Computed values

r²SCAN run on Ta4WRu3 [I4/mmm] (remark: metallic, and in good metals electrons carry most of the heat) finished: electronic thermal conductivity by Wiedemann Franz at 300 K = 12 W/(m K), bulk over shear modulus = 2.60, longitudinal sound speed = 5.06 km/s, transverse sound speed = 2.55 km/s, mean sound speed = 2.86 km/s, Debye temperature = 338 K, minimum lattice thermal conductivity = 0.89 W/(m K)
r²SCAN run on Ca3Mg4Ga4 [Immm] (remark: metallic, and in good metals electrons carry most of the heat) finished: electronic thermal conductivity by Wiedemann Franz at 300 K = 22 W/(m K), bulk over shear modulus = 1.69, longitudinal sound speed = 4.97 km/s, transverse sound speed = 2.86 km/s, mean sound speed = 3.17 km/s, Debye temperature = 330 K, minimum lattice thermal conductivity = 0.72 W/(m K)
r²SCAN run on Sc4Se3S2 [C2/m] (remark: metallic, and in good metals electrons carry most of the heat) finished: electronic thermal conductivity by Wiedemann Franz at 300 K = 14 W/(m K), bulk over shear modulus = 1.48, longitudinal sound speed = 5.53 km/s, transverse sound speed = 3.29 km/s, mean sound speed = 3.64 km/s, Debye temperature = 390 K, minimum lattice thermal conductivity = 0.87 W/(m K)
r²SCAN run on SrPd2P2 [P4/mmm] (remark: metallic, and in good metals electrons carry most of the heat) finished: electronic thermal conductivity by Wiedemann Franz at 300 K = 25 W/(m K), bulk over shear modulus = 2.31, longitudinal sound speed = 4.83 km/s, transverse sound speed = 2.53 km/s, mean sound speed = 2.83 km/s, Debye temperature = 322 K, minimum lattice thermal conductivity = 0.81 W/(m K); vs experiment: SrPd2P2 (I4/mmm): Debye temperature = 302 K (single crystal, calorimetric, relaxation calorimetry)
r²SCAN run on Heusler Au2HfIn (remark: metallic, and in good metals electrons carry most of the heat) finished: electronic thermal conductivity by Wiedemann Franz at 300 K = 39 W/(m K), bulk over shear modulus = 5.55, longitudinal sound speed = 3.47 km/s, transverse sound speed = 1.32 km/s, mean sound speed = 1.50 km/s, Debye temperature = 167 K, minimum lattice thermal conductivity = 0.48 W/(m K)
r²SCAN run on Cu3Au-type PdCu3, 300 K (remark: metallic, and in good metals electrons carry most of the heat; the lattice part leaves out scattering by electrons, so may be too high) finished: electronic thermal conductivity by Wiedemann Franz at 300 K = 270 W/(m K), lattice thermal conductivity = 6.8 W/(m K), isotopically pure lattice thermal conductivity = 6.9 W/(m K), lattice thermal conductivity in 100 nm grains = 5.6 W/(m K), lattice thermal diffusivity = 2.1 mm²/s, isochoric heat capacity = 3.17 MJ/(m³ K), heat capacity weighted anharmonic linewidth percent of frequency = 2.0
r²SCAN run on CaMgPd2Ga2 [P-3m1] (remark: metallic, and in good metals electrons carry most of the heat) finished: electronic thermal conductivity by Wiedemann Franz at 300 K = 51 W/(m K), bulk over shear modulus = 2.28, longitudinal sound speed = 4.38 km/s, transverse sound speed = 2.31 km/s, mean sound speed = 2.58 km/s, Debye temperature = 287 K, minimum lattice thermal conductivity = 0.70 W/(m K)
GGA-PBEsol run on Cu3AsSe4 [P-43m] (remark: doubtful; metallic, and in good metals electrons carry most of the heat; the lattice part leaves out scattering by electrons, so may be too high) finished: electronic thermal conductivity by Wiedemann Franz at 300 K (r2SCAN) = 16.00 W/(m K), mean lattice thermal conductivity at 300 K = 4.196 W/(m K), mean lattice thermal conductivity at 300 K with a single isotope of each element = 4.239 W/(m K); vs experiment: Cu3AsSe4 (I-42m): thermal conductivity = 1.92 W/(m K) (298 K)
r²SCAN run on Mo3B [Cmcm] (remark: metallic, and in good metals electrons carry most of the heat) finished: electronic thermal conductivity by Wiedemann Franz at 300 K = 15 W/(m K), bulk over shear modulus = 2.42, longitudinal sound speed = 6.87 km/s, transverse sound speed = 3.54 km/s, mean sound speed = 3.97 km/s, Debye temperature = 501 K, minimum lattice thermal conductivity = 1.4 W/(m K)